DFT results

CrOBr2 (space group Immm) by HSE → highest Cr on-site moment magnitude within atom-centered spheres 1.94 μB, highest O on-site moment magnitude within atom-centered spheres 0.34 μB
Ag3Hg2In3Te8 (space group P-4, no. 81) by HSE → calculated direct band gap 0.69 eV, calculated energy gap including spin-orbit interaction 0.44 eV, calculated minimum direct band gap with spin-orbit coupling 0.44 eV
CsTi(SO4)2 (space group P-1) by r2SCAN+U → Ti quadrupolar coupling constant CQ (absolute value) 49.3 MHz, highest zero-field quadrupole resonance frequency of the Ti nuclei 10.5 MHz, zz component of the S electric-field-gradient tensor in its principal axis system -2.98 ×10²¹ V/m², asymmetry parameter of the electric field gradient at S 0.44, S quadrupolar coupling constant CQ (absolute value) 5.01 MHz, highest zero-field quadrupole resonance frequency of the S nuclei 2.58 MHz
BaBiAlS4 (space group P2_1/m, no. 11) by r2SCAN + SOC → intrinsic conductivity per unit relaxation time (σ/τ) along the best-conducting principal axis at T = 900 K 0.00023 ×10¹⁸ per Ω m s, second-highest principal conductivity over scattering time at 900 K without doping 6.6e-05 ×10¹⁸ per Ω m s, σ3/τ (undoped, 900 K) 3.1e-05 ×10¹⁸ per Ω m s
Pt(111) on SrMoO4(001) (scheelite structure) by r2SCAN+rVV10 with HSE06 band edges → n-type SBH 1.55 eV
RbNa2SnF8 (space group P2/m, no. 10) by r²SCAN → m*h (6° off [101]) 42 m₀
TiPd5Al2 (space group I4/mmm) by r²SCAN → PDOS(EF) of titanium 3d orbitals per eV per atom of Ti 0.84, PDOS(EF) of palladium 4d orbitals per eV per atom of Pd 0.18, PDOS(EF) of aluminum 3p orbitals per eV per atom of Al 0.34
ordered BeTe0.75Se0.25 (space group Amm2, no. 38), (010) in-plane biaxial strain of +2% by r²SCAN → lowest q = 0 optical phonon frequency ν_opt (minus sign if imaginary) 30.14 cm-1
zinc chromate (space group Cmcm, no. 63) by r²SCAN → root-mean-square displacement of zinc atoms along a at 298 K 0.089 Å, rms displacement of Zn along the b axis at 298 K 0.089 Å, root-mean-square displacement of zinc along the c axis at 298 K 0.081 Å, root-mean-square displacement of chromium atoms along a at 298 K 0.065 Å, rms displacement of Cr along the b axis at 298 K 0.073 Å, root-mean-square displacement of chromium along the c axis at 298 K 0.080 Å
InAl3N2P2 (space group Cmm2) by GGA-PBEsol → calculated Eg 0.00 eV
Ca3Mn2Cu2P4 (space group P-3m1, no. 164) by r²SCAN → G 52.8 GPa, elastic modulus (E) 128 GPa, ν 0.21, ρ 3.87 g/cc, modulus of hydrostatic compression 72.9 GPa, universal anisotropy index (5G_V/GR + KV/KR − 6) 0.10
Ba2PtSb3 (space group Fmmm, no. 69) by r2SCAN+rVV10 → DOS at the Fermi level (SOC included) 0.46 per eV per atom
HfRhPtSi (space group I-4m2, no. 119) by HSE → electronic DOS in a window of about ±0.2 eV centered on the Fermi energy 0.447 states/eV per atom, avg. Fermi velocity vF 4.393 10⁵ m/s
C15H23NO5 (space group P1) by r2SCAN+rVV10 → atomic volume 8.2 Å^3/atom [experiment: volume = 8.69 Å³/atom (120 K, diffraction)]
Li3UO4 (space group P2/c, no. 13) by mBEEF → maximum atom-resolved spin moment 1.085 μB
Ta4NiP (space group P4/mcc) by r²SCAN → density of electronic states at εF 0.65 per eV per atom
CaMnCoC2 (space group I-4m2, no. 119) by r²SCAN → bulk resistivity times mean free path along the axis where the product is largest 26.3 ×10⁻¹⁶ Ω m²
La8CuSn2 (space group C2/m, no. 12) by r²SCAN → formation enthalpy -0.40 eV per atom
HfNb6Mo5 (space group P3m1) by GGA-PBEsol → ρ(300 K) for 8 nm × 8 nm wire 21.1 μΩ cm
Mn3ZnC (space group Pm-3m) by r2SCAN+DMFT at 600 K with a fixed double counting → spectral weight on magnetic ions normalised to the total at the poorer edge of the DMFT energy gap, assigned 0 if there is no gap or a broad band sets it 0.00 %, average long-lived magnetic moment of the Mn atoms from DMFT 2.24 μB
Sc2TiGaN (space group P4/mmm) by r²SCAN → average net Bader charge per Sc atom 1.49 e, average net Bader charge per Ti atom 1.12 e, average net Bader charge per Ga atom -2.04 e, average net Bader charge per N atom -2.06 e
Th2(BO4)(PO4) (space group P21/c) by r²SCAN → G 61.3 GPa, elastic modulus (E) 162 GPa, ν 0.32, ρ 7.73 g/cc, modulus of hydrostatic compression 142 GPa, universal anisotropy index (5G_V/GR + KV/KR − 6) 0.43 [experiment: density = 7.82 g/cm³ (monoclinic, single crystal, calculated from X-ray cell)]
WOBr4 (space group I4) by r2SCAN and r2SCAN+rVV10 (remark: signs depend on the cell's orientation) → Pockels tensor component r33 18.3 pm/V, Pockels tensor component r13 3.09 pm/V, Pockels tensor component r51 2.55 pm/V, Pockels tensor component r41 0.51 pm/V
CrCo2Rh9 (space group P4/mmm, no. 123) by r²SCAN → PDOS(EF) of chromium 3d orbitals per eV per atom of Cr 0.71, PDOS(EF) of cobalt 3d orbitals per eV per atom of Co 0.95, PDOS(EF) of rhodium 4d orbitals per eV per atom of Rh 0.79